First-principles data

r²SCAN gives ScP$_{2}$ (space group No. 14) a ρ$_{calc}$ of 3.46 g/cm³, a decomposition energy ΔE$_{d}$ (compound minus competing phases) of 79 meV per atom, an E$_{coh}$ per atom of 4.65 eV per atom and a D(E$_{F}$) of 0.06 per eV per atom.

PET-OMat-S (machine-learned potential) predicts that hcp zinc metal (remark: doubtful: it relaxed to a cell whose proportions differ from the given one's by over 8%) has a cell volume per atom of 15 Å^3/atom. In the lab, it shows a volume of 15.21 Å³/atom (diffraction).

r²SCAN predicts that Zr$_{3}$Nb$_{2}$GaAl$_{3}$ (space group No. 164) has an E$_{f}$ of -0.4 eV per atom.

r²SCAN predicts that SrRhSi (space group No. 62) has a bandwidth of hyperbolic dispersion of 0.00 eV, a CIELAB chroma C*$_{ab}$ of 10, a lightness L* of 74, a red–green coordinate a* of -1, a b* color value (+ yellow, − blue) of 10 and a smallest eigenvalue of the plasma frequency tensor of 2.59 eV.

HSE06 gives Sr$_{4}$ScSbS$_{4}$ (space group No. 87) a calculated E$_{g}$^dir of 1.77 eV.

r²SCAN predicts that A15 Ti3Hg (space group Pm-3n) (remark: doubtful: it includes the strain energy of another functional's geometry) has an E$_{f}$ of -0.1 eV per atom.

r²SCAN+U predicts that Ba$_{2}$CoSbO$_{6}$ (space group No. 15) has a ρ$_{calc}$ of 6.89 g/cm³ and a decomposition energy ΔE$_{d}$ (compound minus competing phases) of 7 meV per atom.

r²SCAN predicts that KN3 (space group C2/m) has a ρ$_{calc}$ of 1.66 g/cm³ and an E$_{coh}$ per atom of 3.97 eV per atom. In experiments on KN3 (I4/mcm), the density is 2.038 g/cm³.

GGA-PBE predicts that Mo$_{2}$RhAl$_{5}$ (space group No. 123) has a N(E) within ~0.2 eV of E$_{F}$ of 0.767 states/eV per atom.

GGA-PBE predicts that SnS (tin(II) sulfide) (space group No. 187) has an E$_{f}$ of -0.3 eV per atom. In the lab, SnS (Pnma) shows a formation enthalpy of -100 kJ/mol (298 K).

r²SCAN gives SrBeGe (space group No. 129) a compression modulus of 47 GPa.

PET-OMAD-S (machine-learned potential) predicts that TiSiO$_{4}$ (titanium orthosilicate) (space group No. 216) (remark: without LO-TO splitting) has an ω$_{max}$(Γ) of 1057 cm⁻¹.

r²SCAN+D3(BJ) gives a 2D form of TaS$_{2}$ (tantalum(IV) sulfide) (space group No. 166) (number of layers: 1) a cleaving energy of 0.4 J/m².

r²SCAN gives Mo$_{2}$ReAlSi$_{5}$ (space group No. 42) a total magnetic moment per atom of 0.0 μB per atom.

r²SCAN+rVV10 predicts that Ba4HgSn6 (space group P-6m2) has a cell volume per atom of 36 Å^3/atom.

r²SCAN predicts that the (0001) facet of NaAc$_{4}$AsTe$_{4}$ (space group No. 166) has a work function of 2.0 eV.